Calculated properties

crystal; space group; system; functional; result; experiment
Ag₂ScF₅; Immm, No. 71; at 3 gigapascals; PBEsol; "lowest optical phonon at the zone centre (negative if imaginary) 66.94 cm⁻¹; mean electronic relative permittivity 3.245; long-wavelength refractive index (mean over directions) 1.801"; -
Sr₃CrN₄; Pnma, No. 62; -; r2SCAN; mean electron effective mass 1.70 m_e; -
CaZnAsF; P4/nmm, No. 129; -; r²SCAN+SOC; "undoped conductivity over relaxation time (a, 900 K) 0.0025 ×10¹⁸ per Ω m s; undoped conductivity over relaxation time (c, 900 K) 0.00013 ×10¹⁸ per Ω m s"; -
Pd₄AuAl; Cmmm, No. 65; -; r2SCAN; "interband ε2 (3 eV) 11; interband ε2 (5 eV) 4.9"; -
K₃U₂PuS₆; C2/m, No. 12; -; r²SCAN+rVV10; "sizes of spin moments (with spin-orbit coupling, U) 2.35 μB; sizes of spin moments (with spin-orbit coupling, Pu) 4.72 μB; net spin moment (with spin-orbit coupling) 10.63 μB per formula unit"; -
Ni4Zn; I4/m; -; r2SCAN; states at the Fermi level 0.80 per eV per atom; -
Rb₂ReH₉; P6̄2m, No. 189; -; r2SCAN; bulk modulus 17 GPa; -
Ag3IrCl7; Cm; -; r²SCAN+rVV10; formation energy -0.65 eV/atom; -
As₂OSe₂; C2/m, No. 12; -; HISS; calculated smallest direct gap 1.766 eV; -
MnGaAlSe4; I-4; at 600 K; r²SCAN+rVV10; "cubic forces at classical thermal displacements percent of harmonic 25; four phonon percent of heat carrying phonons scattering 15; tunnelling percent of conductivity 3"; -
Bi₂Mo₃O₁₂; P4̄, No. 81; -; HSE06; calculated band gap 3.74 eV; Bi2Mo3O12 (P21/c): band gap = 2.88 eV
Rh₂S₃; Pbcn, No. 60; -; HSEsol; calculated band gap 1.15 eV; band gap = 0.8 eV (300 K, thermal activation)
LaYO₂(O₂); P2₁/m, No. 11; -; r²SCAN+rVV10; calculated band gap 3.99 eV; -
ZnNi4O6; Cmcm; -; r²SCAN+U; "log moment slope with log volume 0.35; hydrostatic bulk modulus 192 GPa"; -
Ni₈Rh₂Sn; C2/m, No. 12; -; r2SCAN; net magnetic moment 0.55 μB/atom; -
CuCoP₂O₇; P1, No. 1; -; r²SCAN+U; "electron mass (at 28° from c) 4.9 m_e; electron mass (at 31° from the normal to the bc plane) 15 m_e"; -
BaYF₅; P4/mmm, No. 123; -; r2SCAN; "shear modulus 50.3 GPa; Young's modulus 128 GPa; Poisson ratio 0.28; density 5.40 g/cm³; hydrostatic bulk modulus 93.6 GPa; universal anisotropy index 0.13"; -
TaGeSi; P3₂12, No. 153; -; r2SCAN; "colour CIELAB (L*) 79; colour CIELAB (a*) -4; colour CIELAB (b*) 0.00; colour CIELAB (C*) 4"; -
Ga₈SbAs₇; F4̄3m, No. 216; conduction electrons; HSE06+SOC; "highest power factor over relaxation time (with a coefficient of at least 100 microvolt per K, 300 K) 0.95 ×10¹⁰ W/(m K² s); highest power factor over relaxation time (with a coefficient of at least 100 microvolt per K, 600 K) 2.6 ×10¹⁰ W/(m K² s)"; -
CoPd₂; C2/m, No. 12; -; r2SCAN; net magnetic moment 0.91 μB/atom; -
Co₂In₂O₇; I4₁/amd, No. 141; -; r²SCAN+U shifted to the HSE06 gap; "calculated onset above band gap 0.29 eV; onset of direct absorption at 10 per μm 2.54 eV; direct absorption at 589 nm 0.70 per μm; efficiency of an ideal solar cell 0.5 μm thick by direct absorption 17.1 %"; -
SrMg(CO₃)₂; R3̄, No. 148; -; r2SCAN; "vibrational free energy (50 K) 103 meV/atom; vibrational free energy (100 K) 101 meV/atom; vibrational free energy (200 K) 92 meV/atom; vibrational free energy (298 K) 77 meV/atom; vibrational free energy (600 K) 0.0 meV/atom; vibrational free energy (1000 K) -150 meV/atom"; -
CuTcO4; I-4; -; r²SCAN+U; calculated band gap 1.52 eV; -
Ca₂Pt₃Si; R3̄m, No. 166; -; HISS; lowest optical phonon at the zone centre (negative if imaginary) 77.35 cm⁻¹; -